compound & space group & system & experiment & functional & remark & result \\
\hline
aluminum hydride (AlH$_3$) & R$\bar{3}$c & +2% (10$\bar{1}$0) biaxial strain, out-of-plane dimension fixed & unstrained AlH3 (R-3c): optical gap = 3.72 eV (powder, UV-vis diffuse reflectance absorption edge) & PBE0 & - & computed bandgap 4.09 eV \\
Li$_3$Ni$_5$FeO$_9$ & C2/m & - & - & r2SCAN+U & the magnetic order is undecided & magnetic moment per atom 0.11 Bohr magnetons per atom \\
Zn$_2$SeTe & P$\bar{4}$m2 & -3.6% biaxial strain parallel to (001) & - & PBE & - & E(ε) − E(0) 15.74 meV/atom; mean biaxial stress (tension positive) -2.743 GPa \\
ScCoSi$_2$ & Cmcm & - & - & r2SCAN+rVV10 & - & E$_{form}$ -0.67 eV per atom \\
MgPbO$_2$ & P4mm & sheet, 1L nanosheet & - & r2SCAN+rVV10 & - & cleavage energy 0.26 J/m2 \\
GeH2 & P212121 & - & - & HSE06@PBE & - & computed bandgap 1.58 eV \\
CuSeO4·H2O & P-1 & - & - & r2SCAN+rVV10 & - & maximum local magnetic moment 0.73 μ_B; spontaneous magnetization 0.00 T; FM stabilisation energy against the most favourable competing order -5 meV per magnetic atom \\
WSSe & Cm & sheet, 1L nanosheet & WSSe (alloy, P63/mmc): optical gap = 1.77 eV (1 layer, micro-photoluminescence peak) & HSE06@PBE & - & computed direct band gap 2.360 eV \\
(110) WAlAs surface & I4mm & 11.6 Å slab & - & PET-OMat-S (machine-learned potential) & - & specific surface energy 1.51 J/m2 \\
Cr₂GeMoV & Amm2, No. 38 & - & - & r²SCAN & - & modulus of rigidity (G) 109 GPa; Young modulus 262 GPa \\
InAlCl$_4$ & Pnna & - & InAlCl4 (Pnma): volume = 29.78 Å³/atom (298 K, diffraction) & r2SCAN+rVV10 & - & average volume per atom 28.4 A^3/atom \\
LiFeP$_2$S$_6$ & C2 & - & - & r2SCAN+rVV10 & - & maximum local magnetic moment 3.77 μ_B; spontaneous magnetization 0.00 T; FM stabilisation energy against the most favourable competing order -43 meV per magnetic atom \\